1. ordered Hf₀.₅Ti₀.₅O₂ (P2/c, monoclinic), non-spin-polarized: r²SCAN+U E_f -3.58 eV/atom [experimental value: HfTiO4 (orthorhombic alpha-PbO2 type, disordered, Pbcn): formation enthalpy -2034 kJ/mol (powder, 298 K, oxide-melt solution calorimetry with tabulated oxide enthalpies)]
2. BiCl₄Gd₃O₄ (Amm2, orthorhombic): r2SCAN effective valence band density of states (300 K) 2.5e+19 cm⁻³, spacing between the uppermost valence band and the next one of like spin 0.40 eV, depth of the opposite-spin valence-band top below the VBM 0.09 eV
3. Ag₂BiGaSe₄ (P-1, triclinic), ordered P-1 structure: MS-PBEl (remark: doubtful: it includes the strain energy of another functional's geometry) energy relative to the C2/m ordering -95.50 meV per atom
4. AgEu₂Si₃ (Fddd, orthorhombic): r2SCAN Fermi-level density of states 0.50 per eV per atom